DFT results

PET-OMAD-S (machine-learned potential) gives trigonal InGa3PBi3 (P3m1) a polycrystalline shear modulus in the Voigt-Reuss-Hill approximation of 15.20 GPa, a Hill-averaged Young's modulus of 40.70 GPa, an elastic stiffness c11 of 57.54 GPa, an elastic stiffness c12 of 35.50 GPa, an elastic stiffness c13 of 26.59 GPa and an elastic stiffness c33 of 88.38 GPa.
PET-OMat-S (machine-learned potential) gives monoclinic Co3Ni2 (C2/m) a polycrystalline shear modulus in the Voigt-Reuss-Hill approximation of 95.73 GPa, a Hill-averaged Young's modulus of 242.6 GPa, an isotropic Poisson ratio (VRH) of 0.267, a longitudinal wave velocity of the polycrystalline aggregate of 5.772 km s⁻¹, a shear sound speed (polycrystalline) of 3.252 km s⁻¹ and an elastic-constant Debye temperature T_D of 487.4 K.
r²SCAN gives Ta2VO6 (P42/mnm) (remark: not the ground state) a polycrystalline shear modulus in the Voigt-Reuss-Hill approximation of 94.85 GPa, a Hill-averaged Young's modulus of 247.5 GPa, an elastic stiffness c11 of 274.3 GPa, an elastic stiffness c12 of 194.3 GPa, an elastic stiffness c13 of 144.7 GPa and an elastic stiffness c33 of 392.4 GPa.
rev-vdW-DF2 predicts that rhombohedral SiSb2Te4 (R-3m) has a polycrystalline shear modulus in the Voigt-Reuss-Hill approximation of 26.56 GPa, a Hill-averaged Young's modulus of 64.37 GPa, an elastic stiffness c11 of 82.70 GPa, an elastic stiffness c12 of 16.70 GPa, an elastic stiffness c13 of 23.69 GPa and an elastic stiffness c33 of 48.55 GPa.
SevenNet-0 (machine-learned potential) predicts that orthorhombic Mn4Fe2Si3Ge3 (Imm2) has a polycrystalline shear modulus in the Voigt-Reuss-Hill approximation of 43.94 GPa, a Hill-averaged Young's modulus of 121.5 GPa, a maximum zone-centre phonon frequency ω_max of the modelled cell of 400.9 cm⁻¹, an E_mix (ref. Mn2FeGe3 and Mn2FeSi3, both Cmmm) of 2.022 meV per atom, an isotropic Poisson ratio (VRH) of 0.382 and a longitudinal wave velocity of the polycrystalline aggregate of 6.138 km s⁻¹.
PET-OMAD-S (machine-learned potential) predicts that GaSb (at 1 gigapascals) has a polycrystalline shear modulus in the Voigt-Reuss-Hill approximation of 26.15 GPa, a Hill-averaged Young's modulus of 67.32 GPa, an elastic stiffness c11 of 75.22 GPa, an elastic stiffness c12 of 41.48 GPa, an elastic stiffness c44 of 35.08 GPa and an isotropic Poisson ratio (VRH) of 0.287. As measured, GaSb (F-43m) at ambient pressure has a shear modulus of 34.2 GPa (isotropic average of measured elastic constants), a Young's modulus of 85 GPa (polycrystal, 298 K), a C12 of 40.23 GPa (single crystal, 300 K) and a Poisson's ratio of 0.248 (isotropic average of measured elastic constants). As measured, GaSb (zincblende, F-43m) at ambient pressure has a C11 of 88.42 GPa (298 K) and a C44 of 43.3 GPa (single crystal).
PET-OMat-S (machine-learned potential) gives tetragonal LuPd2Ag (P4/mmm) a polycrystalline shear modulus in the Voigt-Reuss-Hill approximation of 48.48 GPa, a Hill-averaged Young's modulus of 127.8 GPa, an elastic stiffness c11 of 161.2 GPa, an elastic stiffness c12 of 86.17 GPa, an elastic stiffness c13 of 96.48 GPa and an elastic stiffness c33 of 177.0 GPa.
GGA-PBEsol predicts that CdSiCl6 (R-3) has a polycrystalline shear modulus in the Voigt-Reuss-Hill approximation of 17.49 GPa, a Hill-averaged Young's modulus of 44.28 GPa, an elastic stiffness c11 of 49.02 GPa, an elastic stiffness c12 of 14.49 GPa and an elastic stiffness c13 of 23.26 GPa.